[r2SCAN meta-GGA] XA-type Fe2NiAl: largest local moment = 2.86 μ_B, μ_0M = 1.27 T, Fermi-level spin polarization magnitude = 25 %, lowest energy among non-FM spin configurations, referenced to FM = 83 meV per magnetic atom [measured: saturation moment per atom = 1.115 μB (inverse Heusler, Hg2CuTi type, SQUID magnetometry)]
[r2SCAN meta-GGA] Li7BaZn2 [R3m]: crystallographic density D_x = 2.35 g/cm3, cohesive energy E_c = 1.63 eV per atom, DOS(E_F) = 0.543 per eV per atom